Compound  Symmetry  Functional  Result  experiment
C2H7CuNO6P2  P2_1/c  r2SCAN+rVV10  Neel temperature 0.54 K; mean field temperature 4.1 K; Curie Weiss temperature -4.1 K; magnon bandwidth 1.5 meV; fastest magnon speed 0.93 km/s  -
Mn2O4B  P2_1/c  r2SCAN+U  Neel temperature 68 K; mean field temperature 163 K; Curie Weiss temperature 20 K  Néel temperature 26 K (by magnetisation and heat capacity, on a single crystal)
TiMnBi2O6  Pm  r2SCAN+U  Neel temperature 8.0 K; mean field temperature 12 K; Curie Weiss temperature -9.1 K; magnon bandwidth 1.4 meV; fastest magnon speed 0.70 km/s; slowest magnon speed 0.34 km/s  -
nickel pyrophosphate (Ni2P2O7)  C2/m  r2SCAN+U  Neel temperature 9.4 K; mean field temperature 17 K; Curie Weiss temperature -14 K; magnon bandwidth 6.8 meV; fastest magnon speed 2.0 km/s  -
KTlCo2Cl6  C2/c  r2SCAN+U+rVV10  Neel temperature 6.4 K; mean field temperature 42 K; Curie Weiss temperature -43 K  -
RuCoCsCl6  C2  r2SCAN+U+rVV10  Neel temperature 3.1 K; mean field temperature 14 K; Curie Weiss temperature -5.1 K; magnon bandwidth 5.3 meV; fastest magnon speed 1.1 km/s  -
VMgSiO5  P1  r2SCAN+U  Neel temperature 9.6 K; mean field temperature 14 K; Curie Weiss temperature 9.2 K; magnon bandwidth 12 meV; fastest magnon speed 0.97 km/s; slowest magnon speed 0.56 km/s  -
FeCo2NaF8  Cmmm  r2SCAN+U  Neel temperature 110 K; mean field temperature 185 K; Curie Weiss temperature -189 K; magnon bandwidth 27 meV; fastest magnon speed 8.9 km/s; slowest magnon speed 2.8 km/s  -
MnCa2SbO6  P-1  r2SCAN+U  Neel temperature 15 K; mean field temperature 22 K; Curie Weiss temperature 1.5 K; magnon bandwidth 4.1 meV; fastest magnon speed 1.2 km/s; slowest magnon speed 0.41 km/s  -
VTiPb2O6  I4mm  r2SCAN+U  Neel temperature 10 K; mean field temperature 24 K; Curie Weiss temperature -20 K; magnon bandwidth 13 meV; fastest magnon speed 7.3 km/s  -
copper tungstate (CuWO4)  P2_1/c  r2SCAN+U  Neel temperature 37 K; mean field temperature 54 K; Curie Weiss temperature -40 K; magnon bandwidth 31 meV; fastest magnon speed 19 km/s; slowest magnon speed 9.7 km/s  CuWO4 (P-1): Néel temperature 23 K
NaCuPO4  P212121  r2SCAN+U  Neel temperature 19 K; mean field temperature 27 K; Curie Weiss temperature -15 K; magnon bandwidth 15 meV; fastest magnon speed 5.4 km/s; slowest magnon speed 3.8 km/s  -
OsLi3Br8  C222  r2SCAN+rVV10  Neel temperature 65 K; mean field temperature 99 K; Curie Weiss temperature -121 K; magnon bandwidth 19 meV; fastest magnon speed 13 km/s; slowest magnon speed 7.3 km/s  -
PdNi3Ca3O8  R-3m  r2SCAN+U  Neel temperature 23 K; mean field temperature 40 K; Curie Weiss temperature 35 K; magnon bandwidth 16 meV; fastest magnon speed 0.84 km/s; slowest magnon speed 0.55 km/s  -
CuLaSrSbO6  Pc  r2SCAN+U  Neel temperature 13 K; mean field temperature 31 K; Curie Weiss temperature -27 K; magnon bandwidth 18 meV; fastest magnon speed 11 km/s  -
CoLiCl3  P2_1/m  r2SCAN+U+rVV10  Neel temperature 13 K; mean field temperature 45 K; Curie Weiss temperature -45 K; magnon bandwidth 7.8 meV; fastest magnon speed 4.1 km/s  -